Calculated properties

Compound & Space group & Case & Functional & Cell volume per atom [A^3/atom] & measured \\
\hline
HfCo2Si2 & I4/mmm, no. 139 & - & PBEsol & 13.0 & - \\
simple cubic P & - & - & optB86b-vdW & 14.7 & P (Cmce): volume = 19.03 Å³/atom (293 K, diffraction) \\
BaPtO3 & P6_3/mmc, no. 194 & - & HSE06 & 15.3 & - \\
NaLuTe2 & R-3m, no. 166 & - & r2SCAN+rVV10 & 30.1 & - \\
AsCl2F & P2_12_12_1, no. 19 & - & r2SCAN+rVV10 & 23.4 & - \\
KIO3 & Cm & - & r2SCAN+rVV10 & 17.1 & KIO3 (P1): volume = 17.78 Å³/atom (diffraction) \\
HfMoB4 & P6/mmm, no. 191 & - & r²SCAN & 9.3 & - \\
WMoGe4 & P4/mmm & - & PBEsol & 14.9 & - \\
TaNCl & P2_1/m, no. 11 & - & r²SCAN & 18.2 & - \\
NaFe2S3 & P2_1/m, no. 11 & - & r²SCAN & 22.5 & - \\
CaGaBr3 & R3c, no. 161 & - & optB86b-vdW & 32.7 & - \\
fluorite CdF2 & Fm-3m, no. 225 & at a pressure of 10 GPa & PBEsol & 12.1 & CdF2 (Fm-3m) at ambient pressure: volume = 13.03 Å³/atom (diffraction) \\